First-principles data

crystal  space group  case  method  remark  result  experiment
Pm-3m ScRh3(111) on P42/mnm TiO2(101)  -  -  r2SCAN+rVV10  -  minimum interfacial distance 2.15 Å; interface dipole Δ -0.337 eV  -
Cs₂PdI₂Br₄  I4/mmm  p-type transport  r2SCAN + spin-orbit coupling  The undoped crystal's own electrons and holes change the coefficient by 10 μV/K or more up to 10¹⁹ per cm³ at 600 K and up to 10²⁰ at 900 K, and the second set's often at heavier doping and lower temperature too. Those values, of which some even have their sign reversed, hang on the gap, and on giving electrons and holes the same relaxation time. r2SCAN usually makes a gap too narrow. HSE06 gives these bands a gap of 1.02 eV  (S²σ/τ)_max at T = 300 K subject to abs(S) ≥ 100 μV/K 6.9 ×10¹⁰ W/(m K² s)  -
zinc-blende SiGe  -  C-Sb pair (C_Si–Sb_Si), an ordered alloy  HSE  C_Si–Sb_Si(+1) can rearrange into a lower defect  spin magnetic moment in the +1 charge state 0 μB  -
CaCoAs₂O₇  P2₁/c  -  r2SCAN+U  -  magnitude of CQ(Co) 76.8 MHz; highest zero-field quadrupole resonance frequency of the Co nuclei 14.8 MHz  -
zinc-blende cadmium(II) oxide  -  at 3 GPa  PET-OMat-S (machine-learned potential)  -  V/N 16.6 Å3/atom  CdO (Fm-3m) at ambient pressure: volume 12.95 Å³/atom (diffraction)
CePd2Ge2  I4/mmm  -  GGA-PBEsol  -  spin polarisation near the Fermi level 37.70 %; largest local magnetic moment (spin contribution) 0.496 μB  ordered moment 0.85 μB (for Ce, at 1.8 K, by neutron diffraction, on a polycrystal)
CsAuPo  Pmma  -  r2SCAN+rVV10 shifted to the HSE06 gap  -  calculated absorption onset energy minus bandgap 0.31 eV; E_onset (direct absorption, α = 10/μm) 2.28 eV; ideal solar cell efficiency for a 0.5 μm thick absorber with direct absorption only 20.5 %  -
Sc₃IrPd₂Sn₃  P6̄2m  -  r²SCAN  -  distance between the nearest iridium and tin atoms 2.72 Å; distance between the nearest palladium and tin atoms 2.75 Å; distance between the nearest scandium and iridium atoms 2.90 Å  -